CHGNet 0.3.0 (machine-learned potential) predicts that Ga1 O3 V1 (R-3, rhombohedral) (remark: doubtful: the cell is unstable against strain in DFT) has a G_VRH of 41.06 GPa, an E_Hill of 113.5 GPa, an elastic constant C11 of 232.9 GPa, an elastic constant C12 of 144.5 GPa, an elastic constant C13 of 121.7 GPa and an elastic constant C33 of 215.9 GPa.
r2SCAN gives Ga2 O5 Sr2 (Pbca, orthorhombic) an electron–LO-phonon coupling constant α_e of 2.13, an electron polaron binding energy E_p of 115 meV, a polaron-renormalized electron effective mass of 0.56 m₀, a dimensionless Fröhlich hole–phonon coupling constant of 8.64 and an average energy of the polar longitudinal-optic modes of 52 meV.
r²SCAN+SOC gives holes in Cs1 N2 Nb1 (Fd-3m, cubic) a maximum S²σ/τ at room temperature of 36 ×10¹⁰ W/(m K² s), a maximum S²σ/τ at 600 K of 56 ×10¹⁰ W/(m K² s) and a maximum S²σ/τ at 900 K of 68 ×10¹⁰ W/(m K² s).
r2SCAN gives As4 Ca1 Ni6 (P-6m2, hexagonal) a mean Bader effective charge Q_B of Ca of 1.34 e, a mean Bader effective charge Q_B of Ni of 0.09 e and a mean Bader effective charge Q_B of As of -0.47 e.
r2SCAN predicts that Li6Hf2ZrN6 (P-31m) has an in-plane electron effective mass m*_ab of 0.55 m₀ and a m_e* along c of 4.4 m₀.
AM05 predicts that Hf1 Pt2 (I4/mmm, tetragonal) has a calculated E_gap of 0.0 eV.
r²SCAN+rVV10 gives a random substitutional alloy of Pt0.952Nb0.048Se2 (P-3m1, trigonal) a mixing energy of 17.4 meV/atom, an interaction parameter Ω of 1.154 eV per shared site, a crystallographic density D_x of 8.96 g/cm^3 and a relative volume deviation from Vegard's law of 1.4 %.
PBEsol predicts that C1 Pb6 Si3 (I-4m2, tetragonal) (remark: doubtful) has a DOS near E_F (about ±0.2 eV) of 0.455 states/eV per atom.
r²SCAN with HSE06 band edges predicts that a hydrogen interstitial in O2 Po1 (Fm-3m, cubic) has a (+/−) transition level above the valence band of 2.34 eV and a (+/−) transition level below the conduction band of 0.24 eV.
r²SCAN+rVV10 gives K2AgSbS4 (Pnn2) a m*_h,b of 0.71 m₀, a m*_h,a of 0.73 m₀ and a hole mass parallel to the c-axis of 0.91 m₀.
SCAN gives DyVO4 (I41/amd) an a-axis lattice constant of 7.090 Å and a lattice constant c of 6.260 Å. When it is measured, a = 7.143, c = 6.313 Å (diffraction).
r²SCAN+rVV10 predicts that CsNaPdAs2 (Cmcm) has a number of 4p electrons per arsenic atom in filled states of 3.9 and a centroid of the occupied As 4p PDOS (E_VBM = 0) of -2.64 eV.
r²SCAN shifted to the HSE06 gap gives Al1 Pu3 S6 (Cmc21, orthorhombic) a calculated absorption onset relative to the band gap of 0.06 eV, a direct optical absorption onset E_onset at 10 μm⁻¹ of 2.65 eV, an optical absorption coefficient for vertical transitions at a wavelength of 589 nm of 0.00 per μm and an ideal solar cell efficiency for a 0.5 μm thick absorber with direct absorption only of 12.1 %.
r²SCAN+rVV10 gives K2AgVS4 (Fddd) a number of 3p electrons per sulfur atom in filled states of 4.8 and a centroid of the occupied S 3p PDOS (E_VBM = 0) of -2.27 eV.
r²SCAN+rVV10 predicts that a-Si18.1B8.7Zr8O65.2 (remark: a learned potential made the glass) has a Born effective charge averaged over B atoms of 2.37 e, a Born effective charge averaged over O atoms of -1.82 e, a Born effective charge averaged over Si atoms of 3.43 e and a Born effective charge averaged over Zr atoms of 4.52 e.
r2SCAN gives Ba2 C6 Ca1 N6 O6 (R-3, rhombohedral) a √⟨u²⟩ per Cartesian component for Ba at 298 K of 0.101 Å, a √⟨u²⟩ per Cartesian component for Ca at 298 K of 0.099 Å, a √⟨u²⟩ per Cartesian component for C at 298 K of 0.094 Å, a √⟨u²⟩ per Cartesian component for O at 298 K of 0.110 Å and a √⟨u²⟩ per Cartesian component for N at 298 K of 0.106 Å.